DFT results

According to r2SCAN+SOC, orthorhombic VGa (Cmcm) (ε_biax = +1.5% in the (001) plane) has a volume of 14.1 Å³/atom.
According to r2SCAN+rVV10 with HSE06 band edges, the Mo0.5W0.5Se2/antimonene vdW heterojunction has an electron barrier from the lower sheet into the upper of -0.239 eV.
According to r2SCAN with HSE06 band edges, a H interstitial (H_i) in orthorhombic Ca2ZrO4 (Pbam) (defect formation energy minimized over growth conditions) has a formation energy with Fermi level in mid gap of 0.94 eV.
According to r2SCAN, triclinic LuWO4Cl (P-1) has a cohesive energy with spin-orbit coupling of 6.28 eV/atom.
At the r2SCAN+rVV10 level, monoclinic OsBr3Cl (Cc) shows a net magnetic moment of 0.00 μB/atom.
At the SCAN+rVV10 level, α-CaF2 shows a theoretical smallest direct gap of 8.161 eV. Experiment gives CaF2 (Fm-3m) a smallest direct gap of 12.1 eV (far-UV reflectance).
At the PBEsol level, rhombohedral NiRhF6 (R-3) (ε_biax = +1.2% in the (0001) plane) shows a density of states within about 0.2 eV of the Fermi level of 0.754 states/eV per atom, a spin polarisation near the Fermi level of -63.46 %, a largest spin moment on one atom of 1.744 μB, an energy relative to the unstrained cell of 0.476 meV/atom and a mean in-plane stress, positive in tension of 0.593 GPa.
At the r2SCAN+rVV10 level, Pm-3m VIr3(100) on Imma Zn2SnO4(001) [spinel (100)] shows a shortest distance across of 1.76 Å and an interface dipole of 1.03 eV.
At the r2SCAN+rVV10 level, glassy B2O3-doped SiO2 (5.3 mol% B2O3) (remark: a learned potential made the glass; this method failed its lab check; its conductivities tend to be low) shows a Allen-Feldman thermal conductivity (600 K) of 1.05 W/(m K).
According to r2SCAN, BaP3 (C2/m) has a nearest neighbours (P–P) of 2.20 Å and a nearest neighbours (Ba–P) of 3.19 Å.
According to r2SCAN, orthorhombic BaVS3 (Cmc2_1) has a volume of 23.3 Å³/atom. In the lab, it shows a volume of 21.73 Å³/atom (diffraction).
At the r2SCAN level, Nb-site Cd (CdNb) in hexagonal NbAu2 (P6/mmm) (on 1 of 9 sublattice sites) shows a density of states within about 0.4 eV of the Fermi level of 0.395 states/eV per atom.
At the HSE06 level, Ba(O2)3 (C2/c) shows a sizes of the largest moments within atomic spheres (O) of 0.47 μB.
At the HSE06 level, Ga on Hf's site next to W on Hf's site in HfZrO4 (Pc) (an ordered alloy) (remark: a level of Ga_Hf–W_Hf may be missing; shallow levels aren't counted) shows a highest stable charge of 2 e.
According to HSE06, Sr2SnGeTe4 (R-3m) has a theoretical band gap of 1.68 eV.
At the LDA (VWN) level, tetragonal HfIrFeB2 (I-4m2) shows a density of states within about 0.2 eV of the Fermi level of 0.588 states/eV per atom.